Calculations on Sc2TiPd3 in No. 65 with MACE-MPA-0 (machine-learned potential) yield a volume of 17.6 Å³ per atom.

With r2SCAN, we obtain for Bi12SiO20 in No. 197 a volume of 15.8 Å³ per atom. In the lab, Bi12SiO20 (I23) shows a volume of 15.63 Å³/atom (diffraction).

With r2SCAN, we obtain for FePd2Cu in No. 123 a volume of 13.5 Å³ per atom.

With r2SCAN+rVV10, we obtain for ZrOTe in P4/nmm a volume of 20.0 Å³ per atom.

With MACE-MPA-0 (machine-learned potential), we obtain for V2Ru3 in I4/mmm a volume of 13.9 Å³ per atom.

Calculations on Na4CoRh3O8 in R-3m with r2SCAN+U yield a volume of 10.4 Å³ per atom.

Calculations on Cd3Zn5S6Te2 in No. 156 (+0.8% biaxial strain in the (0001) plane) with Stillinger-Weber (force field) yield a volume of 24.0 Å³ per atom.

With PET-OMat-S (machine-learned potential), we obtain for Pb2Mg2STe2Se in No. 38 a volume of 29.9 Å³ per atom.